DFT results

With r2SCAN, we obtain for Ca2Mg2Zn15 (R-3m) a ΔH_f of -0.20 eV/atom.

Experiment gives unstrained WP (Pnma) a volume of 14.39 Å³/atom (diffraction). With r2SCAN, we obtain for orthorhombic tungsten phosphide (+0.75% strain applied along the [010] axis) a mean atomic volume of 14.6 Å³/atom.

Calculations on a neutral ruthenium monovacancy (next to 8 Al, 2 Co and 4 Ru) in NbRu3Co2Al4 (No. 99) (40-site supercell) with r2SCAN yield an average DOS within approximately ±0.4 eV of the Fermi level of 0.517 states/eV per atom.

With r2SCAN+rVV10, we obtain for C5H12GaN (P21/c) an energy above the convex hull of 144 meV per atom, a crystal binding energy relative to isolated atoms of 4.05 eV/atom and a density of 1.59 g/cm^3.

Calculations on La2Ru2SnSi (No. 99) with HSE06 yield an average DOS within approximately ±0.4 eV of the Fermi level of 0.583 states/eV per atom.

Calculations on Ca2MgGa7 (No. 115) with r2SCAN yield a Ca 3d projected DOS at the Fermi level (states/eV per Ca atom) of 0.19, a Ga 4s projected DOS at the Fermi level (states/eV per Ga atom) of 0.037 and a Ga 4p projected DOS at the Fermi level (states/eV per Ga atom) of 0.19.

With r2SCAN, we obtain for Nb2NiRh3 (No. 65) a D(E_F) of 0.79 per eV per atom.

With r2SCAN, we obtain for Ta3VMn8 (No. 156) a density of 10.45 g/cm^3, a decomposition energy (negative if stable) of 79 meV per atom, a crystal binding energy relative to isolated atoms of 4.56 eV/atom and a density of states at the Fermi level of 0.79 per eV per atom.

In experiments on Sb2S3 (Pnma), the electronic permittivity is 7.2 (in the basal plane, 320 K, infrared reflectance) and the refractive index is 3.308 (at 1550 nm, crystalline state, ellipsometry). In experiments on Sb2S3 (stibnite, Pnma), the size of the birefringence is 0.61 (single crystal, at 610 nm, difference of two measured principal indices). With HSE06, we obtain for Sb2S3 (R-3m) an optical dielectric constant of 14.6, a refractive index of 3.82, a refractive index anisotropy (Δn) of 1.220, an optical reflectivity at photon energies below E_g of 0.343 and an electronic polarizability α_e of 23.8 Å³ per formula unit.

With r2SCAN with HSE06 band edges, we obtain for a hydrogen interstitial defect in ilmenite lithium niobate (remark: further charges may be stable) a (+/-) charge transition level above the VBM of 4.07 eV and a (+/-) charge transition level below the CBM of 1.42 eV.

Calculations on C14H8Cl2O2 (P2/c) with r2SCAN+rVV10 yield a Pugh's ratio B/G of 2.33, a longitudinal sound velocity v_L of 3.55 km/s, a transverse elastic wave velocity v_t of 1.85 km/s, a mean sound speed of 2.07 km/s, a θ_D of 280 K and an amorphous limit of the lattice thermal conductivity of 0.83 W/m-K.

Calculations on Nb2Co3Cu (No. 40) with MACE-MPA-0 (machine-learned potential) yield an isotropic shear modulus μ (Hill approximation) of 67.93 GPa, a VRH Young's modulus of 184.0 GPa, a Poisson's ratio (Hill) of 0.354, an aggregate compressional wave velocity V_P of 5.751 km/s, a polycrystalline transverse sound velocity of 2.733 km/s and a Debye temperature from elastic constants of 389.6 K.

With r2SCAN+rVV10 with HSE06 band edges, we obtain for a lithium atom occupying a cadmium lattice site in Cd3SeS2 (No. 43) (Wyckoff site 16b, x = 0.01, y = 0.42, z = 0.51, growth conditions minimizing the defect formation energy) (remark: further charges may be stable) a charge-state +1 formation energy (E_F at the VB maximum) of 1.30 eV, a charge-state 0 formation energy (E_F at the VB maximum) of 1.13 eV and a charge-state -1 formation energy (E_F at the VB maximum) of 1.41 eV.

Calculations on YRuZn2 (No. 62) with r2SCAN yield an unscreened free-electron (Drude) plasma energy of 2.90 eV, a minimum principal-axis bare plasma energy ħω_p,min of 2.18 eV, a lowest plasmon energy of 14.15 eV, a −Re(ε)/Im(ε) at a wavelength of 633 nm of 0.08, a total solar absorptance of an opaque surface of 41 % and a visible transmittance T_vis at a film thickness of 10 nm of 26 %.

Calculations on NiAu (No. 166) with MS-B86bl yield a calculated bandgap of 0.00 eV.

Calculations on Au2ZnGeTe4 (No. 82) with optPBE-vdW yield a mean atomic volume of 31.4 Å³/atom.

With r2SCAN, we obtain for the (001) face of Fe2MnGe (No. 123) (terminated by MnGe over 2 Fe) a vacuum work function of 4.43 eV.

Calculations on Ba3Pd3Zn (No. 63) with r2SCAN yield a plasma frequency of 2.33 eV, a root mean square (RMS) electron velocity on the Fermi surface of 3.34 ×10⁵ m/s, a figure of merit ρ_0λ of 32.7 ×10⁻¹⁶ Ω m², a lowest Drude plasma frequency of 2.14 eV, an ω_p,max of 2.63 eV and a resistivity–mean free path product along the best axis of 26.0 ×10⁻¹⁶ Ω m².

In the lab, unstrained ZnO (wurtzite, P63mc) shows an electronic permittivity of 3.75 and a refractive index of 2.029 (300 K, one of two principal indices). In the lab, unstrained ZnO (zincite, P63mc) shows a size of the birefringence of 0.016 (at 589 nm, uniaxial positive). With PBEsol, we obtain for rock-salt zinc oxide (No. 225) (-0.5% strain applied along the [111] axis) a lowest Γ-point phonon frequency excluding acoustic modes (imaginary reported as negative) of 236.7 1/cm, a ⟨ε_∞⟩ of 5.411, a static refractive index n(0) averaged over directions of 2.326 and a birefringence n_∥ − n_⊥ relative to the optic axis of -0.004.

Calculations on Ba3SnTe4 (P4/mmm) with r2SCAN+rVV10 yield an energy above the convex hull of 59 meV per atom, a crystal binding energy relative to isolated atoms of 4.12 eV/atom, a density of 5.32 g/cm^3 and a SOC-corrected formation energy of -1.589 eV/atom.

With r2SCAN, we obtain for Ca2NiB10 (No. 55) a Ni quadrupolar coupling magnitude of 28.3 MHz and a Ni NQR frequency ν_NQR (highest line) of 14.3 MHz.

Calculations on PbNb(PO4)2 (C2/m) with r2SCAN yield a conduction-band density-of-states effective mass of 4.3 mₑ, a N_c at 300 K of 2.2e+20 per cm³, a ΔE to next CB (same spin) of 0.14 eV, a hole effective mass of 16 mₑ, a density-of-states mass m_d* for holes of 15 mₑ and an effective DOS N_v (T = 300 K) of 1.4e+21 per cm³.

Calculations on the (100) surface of Ru2TiSi (Fm-3m) (ending in half a plane of Ru over TiSi) with r2SCAN yield a γ_surf of 3.09 J/m2.

Calculations on Im-3m Cr(100) on Im-3m W(100) with r2SCAN+rVV10 yield a W_sep of 4.21 J/m2, a shortest distance across the interface of 2.42 angstrom and a work function of the film minus that of the substrate of -0.632 eV.